First-principles data

crystal, symmetry, functional, remark, result, lab value
Al2PdMgSc4, R-3m, r²SCAN, -, energy above hull 20 meV/atom; cohesive energy 4.13 eV/atom; states at Fermi level 0.44 per eV per atom; unenhanced Sommerfeld coefficient 8.32 mJ/(mol K²); density 3.81 g/cm³, -
VCdO3, Pnma, r²SCAN+U, -, isochoric heat capacity (50 K) 19.0 J/(mol K); isochoric heat capacity (100 K) 43.5 J/(mol K); isochoric heat capacity (200 K) 77.5 J/(mol K); isochoric heat capacity (298 K) 95.5 J/(mol K); isochoric heat capacity (600 K) 115.5 J/(mol K); isochoric heat capacity (1000 K) 121.0 J/(mol K), -
SnMnPd2, Fm-3m, r²SCAN, -, vibrational entropy (50 K) 25.2 J/(mol K); vibrational entropy (100 K) 67.2 J/(mol K); vibrational entropy (200 K) 126.8 J/(mol K); vibrational entropy (298 K) 164.8 J/(mol K); vibrational entropy (600 K) 233.2 J/(mol K); vibrational entropy (1000 K) 284.0 J/(mol K), -
AuMg23Y6, Fm-3m, r²SCAN, -, energy above hull 9 meV/atom; cohesive energy 2.39 eV/atom; states at Fermi level 0.75 per eV per atom; unenhanced Sommerfeld coefficient 53.4 mJ/(mol K²); density 2.91 g/cm³; formation energy with spin-orbit coupling -0.141 eV/atom, -
NiAg2K3Cl9, P-3m1, r²SCAN+U+rVV10, -, energy above hull 35 meV/atom; states at Fermi level 0.25 per eV per atom; unenhanced Sommerfeld coefficient 8.7 mJ/(mol K²); density 3.24 g/cm³, -
PtMn2Sr8N8, C2/m, r²SCAN, -, energy above hull 13 meV/atom; cohesive energy 4.27 eV/atom; states at Fermi level 0.40 per eV per atom; unenhanced Sommerfeld coefficient 17.7 mJ/(mol K²); density 5.18 g/cm³; formation energy with spin-orbit coupling -0.860 eV/atom, -
CaMg5Bi4, P-3m1, PET-OMAD-S (machine-learned potential), -, lowest optical phonon at the zone centre (negative if imaginary) 35.29 cm⁻¹; mean linear thermal expansion coefficient at 300 K 21.17 10⁻⁶/K; mean Grüneisen parameter at 300 K 1.741; heat capacity at constant pressure at 300 K 247.1 J/(mol K); entropy at 298.15 K 422.0 J/(mol K), -
Ca2EuIrO6, R-3, r²SCAN, -, energy above hull 61 meV/atom; cohesive energy 5.45 eV/atom; states at Fermi level 0.35 per eV per atom; unenhanced Sommerfeld coefficient 8.1 mJ/(mol K²); density 6.43 g/cm³; formation energy with spin-orbit coupling -2.415 eV/atom, -
IGTO glass (In:Sn:Ga = 41:36:23), -, r²SCAN+rVV10, a learned potential made the glass, vibrational entropy at 300 K 2.49 k_B per atom; zero-point energy 66.0 meV/atom, -
amorphous W80Cu15P5, -, r²SCAN, a learned potential made the glass, states at Fermi level 0.61 per eV per atom; bare Sommerfeld coefficient 1.7 ×10⁻⁴ k_B/K per atom, -
sodium perrhenate (NaReO4), I41/a, "r²SCAN+rVV10, harmonic", -, ratio of the lowest phonon gap's upper edge to its lower (1 if there is no gap) by r2SCAN 1.12; zero-point energy by r2SCAN 69.5 meV per atom; vibrational entropy at 298 K by r2SCAN 143.4 J/(mol K), "standard entropy = 151.5 J/(mol K) (298.15 K, literature value quoted from the National Bureau of Standards tables)"
SrMg2AuSn, I4mm, r²SCAN, -, energy above hull 47 meV/atom; cohesive energy 2.98 eV/atom; states at Fermi level 0.41 per eV per atom; unenhanced Sommerfeld coefficient 4.80 mJ/(mol K²); density 5.84 g/cm³; formation energy with spin-orbit coupling -0.606 eV/atom, -